When zincospiroffite (O8Te3Zn2) (temperature: 300) is calculated with Boltzmann equation in r2SCAN, the isotropic average of the lattice thermal conductivity at 300 K at the r2SCAN level is 1.89 W/mK, the smallest eigenvalue of the κ_L tensor at 300 K (r2SCAN-BTE) is 1.61 W/mK, the ratio of maximum to minimum directional lattice thermal conductivity at 300 K from the Boltzmann transport equation with the r2SCAN functional is 1.50, the average frequency-normalised phonon linewidth at 300 K (Boltzmann transport, r2SCAN) is 3.5 % and the wave-like tunneling fraction of the lattice thermal conductivity at 300 K from the Boltzmann transport equation with r2SCAN is 23 %.

We ran r²SCAN on Li2Sr3Ni5N4 (Immm) and found that its formation enthalpy is -0.53 eV per atom.

When MoTe2 (molybdenum ditelluride) (P63/mmc) is calculated with HSE06, the hole Fermi surface complexity factor (HSE06) is 1.3, the density of states effective mass of holes calculated with the HSE06 hybrid functional is 1.46 mₑ, the m_h* in the lightest direction (HSE06) is 0.94 mₑ, the maximum effective mass of holes over all directions with the HSE06 hybrid functional is 3.16 mₑ, the smallest HSE06 direct gap between the top two valence bands near the band edge is 0.00 eV and the assured hole Fermi surface complexity factor (HSE06) is 1.3.

When Li6O6Os (R-3) is calculated with r²SCAN, the maximum local magnetic moment is 0.89 μ_B and the magnetic polarization J is 0.00 T.

We ran rSCAN on BePd2 (I4/mmm) (remark: doubtful: it includes the strain energy of another functional's geometry) and found that its formation enthalpy is -0.50 eV per atom.

When AlNi3Zn2 (P4/mmm) is calculated with PBE, the mean atomic volume is 12.1 A^3/atom.

When NaLaW2O8 (I-4) is calculated with r²SCAN, the highest Γ-point phonon frequency without LO–TO splitting is 933 1/cm, the phonon frequency ω of the strongest Raman-active mode with 120 < ω < 400 cm⁻¹ is 328 1/cm, the Raman efficiency of the most intense line between 120 and 400 cm⁻¹ is 132.6 10⁻⁹ per cm and steradian, the differential Raman cross-section per unit volume summed over all non-LO lines between 120 and 400 cm⁻¹ is 397.2 10⁻⁹ per cm and steradian and the integrated intensity of the strongest Raman peak between 120 and 400 cm⁻¹ relative to the whole spectrum is 14 %. As measured, NaLaW2O8 (alloy, I41/a) has a highest zone-centre phonon of 923 cm⁻¹ (300 K, polarized Raman scattering).

We ran PBEsol, at 300 K with vibrations on GdMn2B6 (Immm) and found that its atomic volume at 300 K with phonon contributions (PBEsol) is 8.91 A^3/atom.